{"formula": "BaIn2Sn2", "sg": "I4/mmm", "xc": "r²SCAN", "NN In–In separation [Å]": 2.82, "In–Sn nearest-neighbor distance [Å]": 2.99, "Ba–Sn nearest-neighbor distance [Å]": 3.85}
{"formula": "Pd3Si", "sg": "C2/m", "xc": "r²SCAN", "CIE L*": 82, "redness (a*)": 0.00, "color parameter b*": 5, "chroma C*": 5}
{"formula": "ilmenite-type ZnTiO3", "sg": "R-3", "xc": "r²SCAN", "mass density [g/cm^3]": 5.20, "E_hull (compound itself excluded from the hull) [meV atom⁻¹]": 9, "cohesive energy per atom [eV atom⁻¹]": 5.59, "measured": "density 5.12 g/cm³ (298 K)"}
{"formula": "SrAl2(PO4)2F2", "sg": "P212121", "xc": "r²SCAN", "second-order elastic constant C44 [GPa]": 41.9, "second-order elastic constant C55 [GPa]": 81.1, "second-order elastic constant C66 [GPa]": 90.6}
{"formula": "Mg2RhIrO8", "sg": "Cmmm", "case": "at a temperature of 300 K", "xc": "r²SCAN", "median heat-carrier MFP [nm]": 53, "median vg (heat carriers) [km/s]": 3.5, "median phonon scattering time for heat-carrying modes [ps]": 13}
{"formula": "cubic perovskite BaFeO3", "xc": "r²SCAN+U", "largest atom-resolved magnetic moment [μ_B]": 3.60, "magnetization [T]": 0.75, "absolute spin polarisation at the Fermi level [%]": 61, "magnetic energy difference ΔE = E_other − EFM (lowest-energy other order) [meV per magnetic atom]": 30, "measured": "saturation moment per atom 0.7 μB (cubic perovskite, powder, in a saturating field, magnetisation)"}
{"formula": "NbCuZn2", "sg": "P4/mmm", "xc": "HSE", "average DOS within approximately ±0.2 eV of the Fermi level [states/eV per atom]": 0.292, "average vF [10⁵ m/s]": 7.548, "GH [GPa]": 64.47, "Young's modulus (Voigt–Reuss–Hill average) [GPa]": 165.8, "C11 [GPa]": 223.6, "C12 [GPa]": 78.17}
{"formula": "C16H11ClO", "sg": "P1", "case": "-1% equibiaxial strain in (001)", "xc": "rVV10", "directionally averaged hole effective mass (harmonic mean) [m₀]": 2.432, "energy relative to the unstrained structure [meV atom⁻¹]": 0.144, "average in-plane normal stress (+ tensile, − compressive) [GPa]": -0.255}
{"formula": "RbSnGeTe3", "sg": "Cmcm", "xc": "r²SCAN+rVV10", "avg. Bader vol. (Rb) [Å³]": 29.4, "avg. Bader vol. (Sn) [Å³]": 26.2, "avg. Bader vol. (Ge) [Å³]": 21.7, "avg. Bader vol. (Te) [Å³]": 45.7}
{"formula": "Ru3Co2Rh3", "sg": "Pmm2", "case": "at 5 GPa", "xc": "PET-OMat-S (machine-learned potential)", "atomic volume [A^3/atom]": 13}
{"formula": "LaLiBi2", "sg": "P4/nmm", "xc": "r²SCAN", "ΔEf [eV atom⁻¹]": -0.9}
{"formula": "NaCdCrCl6", "sg": "P-31c", "xc": "r²SCAN+U+rVV10", "hole effective mass mh* in the (001) plane [m₀]": 5.7, "c-axis hole mass mh,c [m₀]": 4.1}
{"formula": "GaO (gallium(II) oxide)", "sg": "Pnnm", "xc": "r²SCAN", "magnetization M [μ_B/atom]": 0.0}
{"formula": "Ba2TiS4", "sg": "Pnma", "xc": "r²SCAN+rVV10", "hole mass along the b-axis [m₀]": 0.59, "hole effective mass along a [m₀]": 2.0, "c-axis hole mass mh,c [m₀]": 2.5}
{"formula": "LiAgUTe3", "sg": "Cmcm", "xc": "r²SCAN+rVV10", "mean energy of the filled tellurium 5s states measured from the valence band edge [eV]": -10.64, "5p orbital population per Te atom (occupied states)": 4.5, "mean energy of the filled tellurium 5p states measured from the valence band edge [eV]": -2.07}
{"formula": "Zn4InAlO7", "sg": "P63/mmc", "xc": "GGA-PBEsol", "atomic volume [A^3/atom]": 11}